Calculated properties

- tetragonal Ca3AlN3 [P4/mmm], +2% uniaxial strain along [001]: SG4 (remark: without LO-TO splitting) highest phonon wavenumber at q = 0 (without LO–TO splitting) 935 cm⁻¹
- tetragonal TiMoRu3Ni3 [P4mm]: DFT (PBEsol) (remark: without LO-TO splitting) highest phonon wavenumber at q = 0 (without LO–TO splitting) 256 cm⁻¹
- cubic SrCaIn4O8 [F-43m]: r²SCAN+D3(BJ)-ATM (remark: without LO-TO splitting) highest phonon wavenumber at q = 0 (without LO–TO splitting) 618 cm⁻¹
- hexagonal KZnP [P63/mmc]: DFT (PBEsol) (remark: without LO-TO splitting) highest phonon wavenumber at q = 0 (without LO–TO splitting) 327 cm⁻¹
- orthorhombic Al5P2As3 [Imm2]: DFT (PBEsol) (remark: without LO-TO splitting) highest phonon wavenumber at q = 0 (without LO–TO splitting) 429 cm⁻¹
- paolovite (Pd2Sn): DFT (r2SCAN) (remark: without LO-TO splitting) highest phonon wavenumber at q = 0 (without LO–TO splitting) 199 cm⁻¹
- orthorhombic AgInTeS4 [Imma]: DFT (r2SCAN) (remark: has imaginary modes; without LO-TO splitting) highest phonon wavenumber at q = 0 (without LO–TO splitting) 320 cm⁻¹
- 3R-WS2, +0.5% uniaxial strain along [11-20]: rev-vdW-DF2 (remark: without LO-TO splitting) highest phonon wavenumber at q = 0 (without LO–TO splitting) 424 cm⁻¹ [measured: WS2 (P63/mmc): highest zone-centre phonon = 438 cm⁻¹ (at 300 K, by infrared reflectance, on a pressed pellet)]
- monoclinic Cs6Cr2O7 [P21/c]: r²SCAN+U (remark: without LO-TO splitting) highest phonon wavenumber at q = 0 (without LO–TO splitting) 786 cm⁻¹
- rhombohedral Sc3Fe2Mn6Ni [R-3m]: PET-OMat-S (machine-learned potential) (remark: without LO-TO splitting) highest phonon wavenumber at q = 0 (without LO–TO splitting) 317 cm⁻¹
- trigonal Cd2OSe [P3m1], at 1 GPa: MACE-MPA-0 (machine-learned potential) (remark: without LO-TO splitting) highest phonon wavenumber at q = 0 (without LO–TO splitting) 383 cm⁻¹
- CsInCdCl6 [P312]: DFT (PBEsol) (remark: without LO-TO splitting) highest phonon wavenumber at q = 0 (without LO–TO splitting) 262 cm⁻¹
- tetragonal Hf2V2N3 [I4/mmm]: DFT (PBEsol) (remark: without LO-TO splitting) highest phonon wavenumber at q = 0 (without LO–TO splitting) 749 cm⁻¹
- TaRu [P4/mmm]: DFT (r2SCAN) (remark: has imaginary modes; without LO-TO splitting) highest phonon wavenumber at q = 0 (without LO–TO splitting) 154 cm⁻¹
- hexagonal TiNi2Al [P63/mmc]: DFT (PBEsol) (remark: without LO-TO splitting) highest phonon wavenumber at q = 0 (without LO–TO splitting) 391 cm⁻¹
- tetragonal TiWCu [I4mm]: hybrid DFT (HSE06) (remark: without LO-TO splitting) highest phonon wavenumber at q = 0 (without LO–TO splitting) 260 cm⁻¹
- rhombohedral VB3 [R-3m]: DFT (PBEsol) (remark: without LO-TO splitting) highest phonon wavenumber at q = 0 (without LO–TO splitting) 943 cm⁻¹
- Mo2SSeTe2 [Cm]: rVV10 (remark: without LO-TO splitting) highest phonon wavenumber at q = 0 (without LO–TO splitting) 366 cm⁻¹
- cubic Ra2YMoO6 [Fm-3m], -1.5% biaxial strain in the (001) plane: PET-MAD-S 1.6 (machine-learned potential) (remark: without LO-TO splitting) highest phonon wavenumber at q = 0 (without LO–TO splitting) 681 cm⁻¹
- triclinic BeInAlTeSe3 [P1]: DFT (PBEsol) (remark: without LO-TO splitting) highest phonon wavenumber at q = 0 (without LO–TO splitting) 479 cm⁻¹
- tetragonal Cu3NbO4 [I-42m]: DFT (r2SCAN) (remark: has imaginary modes; without LO-TO splitting) highest phonon wavenumber at q = 0 (without LO–TO splitting) 698 cm⁻¹
- tetragonal LaCoPdSb2 [P4/nmm]: SevenNet-0 (machine-learned potential) (remark: without LO-TO splitting) highest phonon wavenumber at q = 0 (without LO–TO splitting) 233 cm⁻¹
- orthorhombic MgPbTi2O6 [Pmm2]: DFT (PBEsol) (remark: without LO-TO splitting) highest phonon wavenumber at q = 0 (without LO–TO splitting) 772 cm⁻¹
- cubic ScNi4Ag [F-43m], on the lattice of NdNi4Ag: DFT (PBEsol) (remark: without LO-TO splitting) highest phonon wavenumber at q = 0 (without LO–TO splitting) 304 cm⁻¹